La₂C₂H in No. 15 | r2SCAN | magnetization M 0.00 μB/atom
CeCuNSe in P4/nmm | HSE06 | calculated smallest valence-to-conduction band separation at the same k-point 1.28 eV
Bi1 K1 Mg1 in No. 129 | PBEsol | lowest Γ-point phonon frequency excluding acoustic modes (imaginary reported as negative) 54.07 cm-1 | orientation-averaged phonon thermal conductivity at 300 K 2.385 W/mK | κL perpendicular to c at 300 K 3.136 W/mK | κL along the c axis at 300 K 0.882 W/mK | isotropic average of the lattice thermal conductivity tensor at 300 K in the absence of isotopic disorder 2.415 W/mK; vs observed: thermal conductivity = 3.4 W/(m K) (single crystal, in the basal plane, 300 K, steady-state heater and sink), thermal conductivity = 0.929 W/(m K) (single crystal, along c, 300 K, steady-state heater and sink)
Ga2AsSeBr in Pmn21 | r2SCAN | average electron effective mass 0.20 m0
AlInP₂ on −1%-strained GaAs (cation first) | PBEsol | absolute value of the barrier strain 1.24 %
Al3 Au1 La1 in No. 107 | revPBE | DOS within ~0.4 eV of EF 0.291 states/eV per atom
NaMgF₃ (sodium magnesium trifluoride) in No. 63 | the RPA on the volume (on PBEsol's orbitals) | V_RPA 10.98 Å3/atom; vs observed: NaMgF3 (Pnma): volume = 11.17 Å³/atom (125 K, diffraction)
ordered Si₀.₅Ge₀.₅ in No. 51 | PBE | calculated direct gap Eg,dir 0.627 eV
Bi1 Fe1 K1 O6 Sb1 in No. 146 | r2SCAN | formation energy per atom -1.58 eV atom⁻¹
BeTiSi in P63/mmc | LDA | DOS within ~0.2 eV of EF 0.270 states/eV per atom | Voigt–Reuss–Hill shear modulus 114.3 GPa | isotropic Young's modulus in the Voigt–Reuss–Hill (VRH) scheme 274.1 GPa | c11 331.9 GPa | c12 77.18 GPa | c13 96.26 GPa
B1 Cl1 O3 Si1 in No. 146 | optB86b-vdW | exfoliation energy per unit area 12.5 meV/Å^2
Au2 Rb2 Si1 in No. 227 | PBE | mass density 5.70 g/cm³ | energy above the lowest-energy combination of other phases 103 meV per atom | cohesion energy 2.61 eV atom⁻¹
Hf1 O8 P2 Sn1 in No. 1 | PBE | mass density 4.27 g/cm³ | energy above the lowest-energy combination of other phases -3 meV per atom | cohesion energy 5.90 eV atom⁻¹
BiTeBr (bismuth telluride bromide) in No. 156 | r2SCAN+rVV10 | magnetization M 0.00 μB/atom
As2 Cu1 La1(112) surface in No. 12 | RPBE | E_ads(H) from RPBE 0.00 eV | energy of adsorption of CH₃ (GGA-RPBE) 0.77 eV | H adsorption energy minus CH₃ adsorption energy (RPBE) -0.76 eV
Al2 Cu2 Li1 Y1 in No. 65 | r2SCAN | mass density 4.70 g/cm³ | energy above the lowest-energy combination of other phases 46 meV per atom | cohesion energy 3.80 eV atom⁻¹ | total DOS at the Fermi energy 0.43 per eV per atom
Cd1 Mg4 O6 Zn1 in No. 6, (001) biaxial strain, ε = -1% | PBE (remark: doubtful) | hole effective mass (harmonic mean over directions) 1.528 m0
Li2HfN2 in P-3m1 | r2SCAN+rVV10 | mean atomic volume 9.8 Å3/atom
Al1 Nb1 in No. 141 | PBEsol | DOS within ~0.2 eV of EF 0.544 states/eV per atom | avg. Fermi velocity vF 4.335 10⁵ m/s | isotropically averaged Drude plasma energy 4.264 eV | bare in-plane plasma frequency ωp,ab 3.600 eV | unscreened plasma frequency along c 5.350 eV | mean ρ0 × λ over crystal directions 13.15 10⁻¹⁶ Ω m²
Ti2AlC MAX phase in P63/mmc, neutral Al vacancy, 32-atom cell, from the pure elements | SevenNet-l3i5 (machine-learned potential) | formation energy 2.35 eV
Mo2 Te6 W1 in No. 8 | r2SCAN+rVV10 | mass density 8.11 g/cm³ | energy above the lowest-energy combination of other phases 13 meV per atom | cohesion energy 4.13 eV atom⁻¹
Mg2TiS4 in Cmmm | r2SCAN | calculated smallest valence-to-conduction band separation at the same k-point 0.84 eV
La4 P1 Te3 in No. 221 | LDA (remark: doubtful) | ΔH_mix relative to LaTe (Fm3̄m) and LaP (Fm3̄m) 41.42 meV per atom
cubic perovskite potassium tantalum oxide | r2SCAN | formation energy per atom -2.93 eV atom⁻¹; vs observed: formation enthalpy = -1408 kJ/mol (perovskite, powder, calorimetry)